Computed values

With r2SCAN + SOC, we obtain for Pd5MnMg2 (space group Pbam) a magnetic anisotropy constant of 0.028 MJ/m³ and a magnetic anisotropy energy of 0.021 meV per magnetic atom.

With r²SCAN, we obtain for Ca2LiGe3 (space group Pnnm) an elastic constant (C44) of 28.1 GPa, an elastic constant (C55) of 42.8 GPa and an elastic constant (C66) of 32.5 GPa.

With r2SCAN+rVV10, we obtain for BiAuO5S (space group Pbca) a density of 6.85 g/cm³, an energy above competing phases of 112 meV/atom and a cohesive energy of 4.12 eV/atom.

With r2SCAN+U shifted to the HSE06 gap, we obtain for TiCrLaO6 (space group P-31c) a theoretical onset above band gap of 0.04 eV, an onset of direct absorption at 10 per μm of 2.14 eV, a direct absorption at 589 nm of 7.6 per μm and an efficiency of an ideal solar cell 0.5 μm thick by direct absorption of 21.6 %.

Calculations on GaNiO3 (space group P-1) with Boltzmann equation in the hybrid HSE06 yield a share of the lattice thermal conductivity that is tunnelling between modes at 300 K by the Boltzmann equation in HSE06 of 3.00 % and a mean width of the phonons, as a share of their frequency, at 300 K by the Boltzmann equation in HSE06 of 1.50 %.

With HSE06, we obtain for Cd2Mg2Te3Se (space group Cm) a theoretical band gap of 2.1 eV.

With GGA-PBEsol, we obtain for PdBaAs2 (space group Cmcm) a lowest optical phonon at the zone centre (negative if imaginary) of 67.83 cm⁻¹.

With an estimate of Ce³⁺'s light (PBEsol ΔSCF and a learned potential's force constants), we obtain for Gd3Al5O12 (space group Ia-3d) an estimated Stokes shift of Ce³⁺ of 0.23 eV and an estimated width of each of Ce³⁺'s two emission bands at 300 K of 208 meV.

Calculations on a neutral germanium vacancy (VGe) in GeNb3O6 (space group P63/mcm) (Ge-rich) with r²SCAN (remark: Another defect let the crystal relax to a form that is 14 meV per atom lower, so the crystal is unstable at 0 K, and these numbers are for the undistorted form) yield a unrelaxed formation energy of 1.01 eV and a change of net moment of 0.0 μB.

Calculations on GaBrI2 (space group C2/m) (at 3 GPa) with PET-OMAD-S+D3(BJ) (machine-learned potential) yield a lowest optical phonon at the zone centre (negative if imaginary) of 17.49 cm⁻¹.

With isotropic Eliashberg theory in r2SCAN, we obtain for InNi2Tb2 (space group Cmmm) a superconducting temperature by isotropic Eliashberg theory in r2SCAN, with any correction for spin-orbit coupling of 0.0 K.

With r2SCAN+rVV10, we obtain for bilayer Nb4Co2PdSe12 (remark: this method failed a lab check: work of separation) a work of separation of 0.351 J/m².

Calculations on Mo on Al's site in YAG (Y3Al5O12) (space group Ia-3d) (site 16a at 0 0 0) with HSE06 yield a zero phonon line (hole capture at charge 0) of 3.50 eV, a mean phonon energy (hole capture at charge 0) of 80 meV and an emission peak if radiative (hole capture at charge 0) of 2.41 eV.

Calculations on ordered In0.75Ga0.25Sb (space group P-4m2) with vdW-DF2 yield a shear modulus (Hill average) of 15.73 GPa, a Young's modulus (Hill average) of 39.91 GPa, an elastic constant C11 of 51.86 GPa, an elastic constant C12 of 12.68 GPa, an elastic constant C13 of 21.45 GPa and an elastic constant C33 of 43.80 GPa.

With r2SCAN+rVV10 with HSE06 band edges, we obtain for a hexagonal La(0001)/BaAgP(10-10) stack (remark: this method failed a lab check: a barrier's change between two metals on one substrate) an electron barrier of 0.48 eV and a hole barrier of 0.26 eV.

With r²SCAN, we obtain for SrAg2Se2 (space group P-3m1) a volume of 25 Å³/atom.